Calculated properties

r2SCAN with hybrid band edges run on a-Sc2Si2O7–GaN interface (remark: a learned potential made the glass) finished: hole injection barrier = 1.577 eV
HISS run on Zr6VGa2, (10-10) slab, thickness t ≈ 13 Å (ordered-cell indices), Al substitution at the outermost Ga sites (remark: doubtful) finished: E_vac − EF = 3.75 eV
r2SCAN+rVV10 run on CsNaAl2I8 (#147) finished: Al–I nearest-neighbor distance = 2.54 Å, Na–I nearest-neighbor distance = 3.16 Å, Cs–I nearest-neighbor distance = 4.23 Å
r2SCANh run on KHI2 (#11) finished: magnetic moment per atom = 0.00 μB per atom
DFT-r2SCAN run on Sc3Cu4Si4 (#71) finished: number of electrons in occupied 3d states per Sc atom = 1.9, normalized first moment of the occupied Sc 3d projected density of states about EF = -2.06 eV, number of electrons in occupied 3d states per Cu atom = 9.7, normalized first moment of the occupied Cu 3d projected density of states about EF = -3.86 eV, number of electrons in occupied 3p states per Si atom = 3.4, normalized first moment of the occupied Si 3p projected density of states about EF = -3.30 eV
r2SCAN with HSE06 band edges run on alpha-hafnium tungstate, W-on-Hf antisite finished: N_unpaired (q = +2) = 0.00, N_unpaired (q = +1) = 1, N_unpaired (q = 0) = 2, N_unpaired (q = -1) = 3
r2SCAN+U run on WO2F (#15) finished: heat of formation = -2.28 eV per atom
DFT-r2SCAN run on Ca2NiRhGe4 (#38) finished: worst-axis ρ0λ = 20.3 ×10⁻¹⁶ Ω m²
DFT-r2SCAN run on TmPS (#62), temperature: 600 K finished: phonon frequency below which 50% of the heat is carried = 71 1/cm, phonon frequency below which 90% of the heat is carried = 167 1/cm
DFT-r2SCAN run on BaAg2ZnAl (#44) finished: density of states at the Fermi level = 0.47 per eV per atom
DFT-r2SCAN run on BeGeN2(001) surface (#115) finished: γ_surf = 2.59 J/m2
DFT-r2SCAN run on PdCrTeO6 (P42nm), (110) surface, ending in 2 O over O finished: γ_surf = 0.69 J/m2
r2SCAN+D3(BJ) run on Y2HfN (Immm), on the lattice of Sc2HfN finished: DOS within ~0.2 eV of EF = 0.820 states/eV per atom, average electron speed at the Fermi level = 3.387 10⁵ m/s
DFT-r2SCAN run on MgHfPt2 (#63) finished: principal EFG component Vzz at the Mg site = 0.78 ×10²¹ V/m², asymmetry parameter of the electric field gradient at Mg = 0.53, unsigned quadrupole coupling constant (QCC) of Mg = 3.74 MHz, highest ν_NQR(Mg) = 1.07 MHz, asymmetry parameter of the electric field gradient at Hf = 0.53
DFT-r2SCAN run on YCu2In5 (#71) finished: bandwidth of hyperbolic dispersion = 0.00 eV, mean imaginary part of the interband dielectric function from 800 to 2500 nm = 58
r2SCAN+rVV10 run on Yb(OH)2Cl (#11), temperature: 300 K finished: median heat-carrier speed in the least thermally conductive direction = 1.7 km/s, median phonon lifetime (heat-carrying modes, minimum-κ direction) = 20 ps
DFT-r2SCAN run on Al2Te2IBr (Cm) finished: per-axis u_rms of Al at T = 0 K = 5.7 pm, per-axis u_rms of Al at T = 300 K = 15.1 pm, per-axis u_rms of Br at T = 0 K = 6.2 pm, per-axis u_rms of Br at T = 300 K = 20.7 pm, per-axis u_rms of Te at T = 0 K = 4.5 pm, per-axis u_rms of Te at T = 300 K = 15.3 pm
r2SCAN+rVV10 run on BaCaGa3 (#63) finished: Ga–Ga nearest-neighbor distance = 2.43 Å, Ca–Ga nearest-neighbor distance = 3.31 Å, Ba–Ga nearest-neighbor distance = 3.37 Å
r2SCAN+U run on cobalt(III) sulfate (#167) finished: magnetic moment per atom = 0.00 μB per atom
r2SCAN+rVV10 run on C6H10N8O8Zn3 (#14) finished: elastic stiffness C44 = 8.9 GPa, elastic stiffness C55 = 4.6 GPa, elastic stiffness C66 = 32.0 GPa, elastic stiffness C15 = 10.4 GPa, elastic stiffness C25 = 6.7 GPa, elastic stiffness C35 = 2.0 GPa
r2SCAN+U run on Zn3Ni2Mn4O12 (C2/c) finished: number of electrons in occupied 2p states per O atom = 5.1, O 2p-band center vs. VBM (occupied states) = -4.22 eV
DFT-r2SCAN run on ordered Hf0.25Zr0.75(20-21) surface (#194) (remark: on (20−21), O next to Zr, H to Hf and Zr) finished: r2SCAN energy of H2O fragments coadsorbed on neighboring sites = -3.32 eV
r2SCAN+rVV10 shifted to the HSE06 gap run on Fr4KCl5 (#71) finished: long-wavelength refractive index = 1.61, electronic contribution to the dielectric constant = 2.60, refractive index n (λ = 589 nm) = 1.63, long-wavelength refractive-index anisotropy = 0.002, birefringence Δn at 589 nm = 0.003, Abbe number = 47
r2SCAN+U run on CuPtCrO6 (C2/c) finished: volume magnetization μ0M = 0.13 T, spin polarization at the Fermi level = -100 %
r2SCAN+rVV10 run on NaAg3Ti2Se6 (#8) finished: magnetic moment per atom = 0.00 μB per atom
r2SCAN+U run on BiCu2VO6 (#2) finished: V–O nearest-neighbor distance = 1.66 Å, Cu–O nearest-neighbor distance = 1.92 Å, Bi–O nearest-neighbor distance = 2.19 Å
DFT-HSE06 run on C4H6N2O4S (P-1) finished: computed energy band gap = 3.87 eV
DFT-HSE06 run on MnGa2TeO8 (Cmmm) finished: computed Eg^dir = 3.03 eV, computed band gap including spin-orbit coupling = 2.97 eV
DFT-r2SCAN run on Sc8As4S3 (#12) finished: elastic stiffness C44 = 48.5 GPa, elastic stiffness C55 = 47.7 GPa, elastic stiffness C66 = 45.9 GPa, elastic stiffness C15 = -0.6 GPa, elastic stiffness C25 = 1.4 GPa, elastic stiffness C35 = -0.1 GPa
DFT-r2SCAN run on marcasite-type osmium diphosphide (#58) finished: mean atomic volume = 14.8 Å^3/atom; vs experiment: volume = 14.64 Å³/atom (diffraction)
GW (G₀W₀@r2SCAN) run on Ruddlesden-Popper strontium orthotitanate finished: computed Eg^dir = 4.30 eV, QP renormalization factor Z_VBM = 0.74, QP weight at the CBM = 0.76, computed band gap including spin-orbit coupling = 4.01 eV, computed minimum direct band gap with spin-orbit coupling = 4.29 eV; vs experiment: optical gap = 3.46 eV (from a Tauc plot for an indirect gap, at an unstated temperature, by diffuse reflectance, on a powder)
DFT-r2SCAN run on double perovskite La2NiPtO6(011) surface (remark: may be polar) finished: γ_surf = 1.72 J/m2